Task: estimate the r2SCAN+U result for rhombohedral Ni2MnTeO6 (space group R3, rhombohedral).
Answer: density 6.06 g/cm³ and energy above competing phases 17 meV/atom

Task: estimate the r²SCAN result for a 2D slab of GeSc2Te4.
Answer: ionization energy 5.63 eV

Task: estimate the PBEsol result for tetragonal Sc4Pt3 (space group P4/mmm, tetragonal) (wavelength: 633, thickness: 10).
Answer: chroma C* 31, share of sunlight that a flat surface absorbs 40 %, transmittance of daylight through a film 10 nm thick 50 %, width of the hyperbolic range of photon energy 0.00 eV and contrast of the reflectance between polarisations at 633 nm 8 points

Q: What does PET-OMat-S (machine-learned potential) give for orthorhombic GaAl2P2Sb (space group Imm2, orthorhombic)?
A: The lowest optical phonon at the zone centre (negative if imaginary) is 69.34 cm⁻¹.

Q: What does r²SCAN give for orthorhombic LiSrPo3 (space group Cmcm, orthorhombic)?
A: The theoretical band gap is 0.00 eV.

Q: What does PET-MAD-S 1.6 (machine-learned potential) give for NaNO2 (space group Imm2) (+1.5% shear strain between [010] and [100])?
A: The energy relative to the unstrained cell is 0.198 meV/atom and the shear stress is 0.222 GPa.

Q: What does HSE06 give for trigonal lutetium oxysulphide (space group P-3m1, trigonal)?
A: The theoretical band gap is 4.20 eV.
In experiments on it, the band gap is 4.48 eV (powder, diffuse reflectance).

Task: estimate the PBE result for trigonal SrGaSiH (space group P3m1, trigonal) (-1% biaxial strain in the (0001) plane).
Answer: mean electron effective mass 0.28 m_e